DFT results

Formula  Symmetry  Case  Functional  Computed band gap [eV]  experiment
LaSc2Si4  Immm  -0.5% biaxial strain in the (001) plane  r²SCAN  0.00  -
Cu3TiSe4  P-43m  -  r²SCAN  0.00  -
Be2GeSiP4  I-4  -  HSE  1.57  -
Zr2Ti4GeAs2  No. 38  -  HSE  0.00  -
Li4Fe3AlO8  No. 166  -  HSE  2.94  -
Ba2MgO3  P-3m1  -  GGA-PBEsol  2.05  -
CsTlTe  P3m1  (11-20) surface, 9.9 Å film  HISS+SOC  1.89  -
Ba(H2S)(SH)2  Pmc21  -  HSE  4.86  -
C4H16Cl4FeN2  No. 14  at 1 GPa  HISS  5.14  -
LiTeO2Br  No. 11  -  HSE  3.52  -
CaS3O9  No. 5  -  HSE  4.10  -
BaCaPBr  No. 166  -  HSE  2.89  -
BaSnSi5N8  No. 31  -  HSE  3.37  -
Sr3Ir7Cu2  No. 166  at 2.5 GPa  HSE12s  0.00  -
BaCoRhGe2  No. 119  -  HSE  0.00  -
C6H9N3O5S  No. 9  -  HSE  5.29  -
Zn3Fe2(SeO3)6  No. 14  -  HSE  3.57  -
NaBa3NpO6  No. 167  -  HSE  3.09  -
Cd5Zn2Te7  No. 160  -  HSE  1.56  -
NbFe2Ni8  No. 12  -  r²SCAN  0.00  -
HfZrTiTe6  P3m1  -  HSE12s+SOC  0.00  -
MgZnO2(100)  No. 115  4.9 Å thick film  HSE  3.51  MgZnO2 (alloy, P63mc): band gap 4.5 eV (film)
BaSrCeZrO6  No. 2  -  HSE  4.28  -
RbYIn2Cl6  No. 146  -  DD-r2SCANH  5.84  -